Calculated properties

| Compound | Symmetry | Case | Theory | Remark | Result | expt. |
|---|---|---|---|---|---|---|
| RhPd₂ | Immm | - | r2SCAN | - | interband ε_2 at 3 eV 12; interband ε_2 at 5 eV 4.7 | - |
| laurionite-type Sr(OH)I | - | - | r2SCAN | - | high-frequency dielectric constant 3.38; lattice contribution to the permittivity ε_latt 5.69; index of refraction 1.84; n_max − n_min 0.062; sub-bandgap reflectance 0.087; electronic polarizability 9.44 Å³ per formula unit | - |
| KCuCl₂ | I-42d | +1.5% biaxial strain in the (001) plane, other dimensions held | r²SCAN+D4 | - | lowest ω_opt(Γ) (< 0 if imaginary) 45.49 cm-1; mean high-frequency relative permittivity 3.128; orientationally averaged refractive index in the long-wavelength limit 1.769 | - |
| Ag₄Au₄In₃ | Immm | - | r2SCAN | - | ħω_p 7.21 eV; RMS Fermi velocity 11.1 ×10⁵ m/s; ρλ 11.1 ×10⁻¹⁶ Ω m²; lowest plasma frequency ω_p 6.37 eV; maximum plasma energy ħω_p 7.65 eV; ρλ along the most favorable axis 9.87 ×10⁻¹⁶ Ω m² | - |
| Ti₂Pt₂GaSb | I-42d | at 600 K | r2SCAN | - | heat-carrier mean free path (median) 76 nm; median group velocity of heat-carrying phonons 2.4 km/s; median phonon lifetime (heat-carrying modes) 22 ps | - |
| Sm₂O₂(CN₂) | P-3m1 | substitutional zirconium on the samarium site (Zr_Sm) | r²SCAN with HSE06 band edges | - | zero-phonon energy for hole capture at a centre of charge 0 4.16 eV; reorganisation energy λ for hole capture by a centre of charge 0 0.95 eV; average phonon energy for hole capture in charge state 0 68 meV; Huang–Rhys factor (lower bound) for hole capture in the 0 charge state 13.9; classical NMP hole-capture barrier (initial charge state 0) 2.72 eV; peak emission energy E_em for hole capture at charge 0 (if radiative) 3.21 eV | - |
| ordered In₀.₂Ga₀.₈Sb | I-4 | - | LDA | doubtful: it includes the strain energy of another functional's geometry | ΔE_f -0.13 eV atom⁻¹ | - |
| HfNbTi₂N₄ | Cmmm | - | PBEsol | - | average volume per atom 10.2 A^3/atom | - |
| ordered MoSe₁.₅S₀.₅ | P3m1 | - | r²SCAN+rVV10 | - | phonon free energy at 50 K 42 meV/atom; phonon free energy at 100 K 40 meV/atom; phonon free energy at 200 K 26 meV/atom; phonon free energy at 298 K 3 meV/atom; phonon free energy at 600 K -109 meV/atom; phonon free energy at 1000 K -316 meV/atom | - |
| B2 ScAg | Pm-3m | - | optB88-vdW | - | ΔE_f -0.33 eV atom⁻¹ | formation enthalpy = -52.5 kJ/mol |
| MgV₂Rh₃ | P4/mmm | - | r2SCAN | metallic, and in good metals electrons carry most of the heat | bulk-to-shear modulus ratio 2.12; v_l 5.79 km/s; transverse sound velocity 3.12 km/s; v_m 3.48 km/s; θ_Debye 429 K; κ_ph,min 1.1 W/(m·K) | - |
| NaCl-type CsBr | - | CB electrons | r²SCAN + SOC | - | thermoelectric power (TEP) at 900 K with doping of 1e+18 per cubic centimetre -522 uV/K; thermoelectric power (TEP) at 900 K with doping of 1e+19 per cubic centimetre -326 uV/K; thermoelectric power (TEP) at 900 K with doping of 1e+20 per cubic centimetre -156 uV/K | - |
| Rb₄NiF₆ | R-3c | - | r²SCAN+U | - | average volume per atom 18.8 A^3/atom | - |
| RbInThCl₆ | P-31c | - | r²SCAN+rVV10 | - | conduction-band effective mass 1.60 m_0 | - |
| Nb4SnC2Sb | P-6m2 | - | r2SCAN | - | ΔE_f -0.48 eV atom⁻¹ | - |
| PbZn₂SnS₄ | Pmmm | on the lattice of PbCd2SnS4 | HSE06 | - | mean density of states in a window of roughly ±0.2 eV centred on E_F 0.140 states/eV per atom | - |
| ZnMnCl₄ | P2/m | - | r²SCAN+U+rVV10 | - | calculated min. direct gap 3.85 eV | - |
| Sc2CuSb3 | P21/m | no spin | r²SCAN+rVV10 | - | density 6.35 g/cm^3; cohesive energy per atom 4.10 eV atom⁻¹; total DOS at the Fermi energy 0.361 per eV per atom | - |
| Ba₄As₂O | P2₁/m | - | r²SCAN+rVV10 | - | energy above the ground-state hull 69 meV/atom; cohesive energy per atom 4.29 eV atom⁻¹; density 4.97 g/cm^3 | - |
| YUSi₂O₈ | I-4m2 | - | HSE06 | - | calculated min. direct gap 3.20 eV | - |
| PdPtSi₂ | P4mm | +0.5% uniaxial strain along [100] | r2SCAN | - | average volume per atom 14.4 A^3/atom | - |
| cubic yttrium platinum antimonide (110)/orthorhombic La₂TiO₅(100) heterojunction | - | - | r²SCAN+rVV10 with HSE06 band edges | - | valence-band edge of YPtSb above that of La₂TiO₅ 4.01 eV; conduction-band edge of YPtSb above that of La₂TiO₅ -0.446 eV | - |
| Ba₃Sr₂Pd₂ | C2/m | - | r2SCAN | - | energy above the ground-state hull 40 meV/atom; cohesive energy per atom 2.92 eV atom⁻¹; density 4.49 g/cm^3 | - |
| SmNiGa2 | Cmmm | - | r2SCAN | - | reflectance at 450 nm 38 %; reflectance at 550 nm 45 %; reflectance at 633 nm 51 %; reflectance at 650 nm 53 % | - |